DFT results

formula & space group & method & volume [A^3/atom] & expt. \\
\hline
Pb6SSeTe4 & P3m1 & rVV10 & 33 & - \\
Ga2LaMgZn & I-4m2 & r²SCAN & 21 & - \\
Bi3SbSe3Te3 & R3m & r2SCAN+rVV10 & 31 & - \\
MoNiCu2 & P4mm & GGA-PBEsol & 12 & - \\
SrCd11 & I41/amd & r²SCAN & 23 & - \\
Pd4Ta & I4/m & r²SCAN & 15 & - \\
Cu3F8Zn & P1 & r²SCAN & 12 & - \\
titania & Pna2_1 & HSE06 & 24 & TiO2 (P42/mnm): volume = 10.41 Å³/atom (diffraction) \\
NaS2Zr & R-3m & r²SCAN & 20 & - \\
lithium aluminum disulfide & P-4m2 & PET-OMAD-S (machine-learned potential) & 19 & - \\
lead(IV) sulfide & P6_3mc & r2SCAN+rVV10 & 24 & - \\
Co3Ni3Pt & P6_3/m & MACE-MPA-0 (machine-learned potential) & 12 & - \\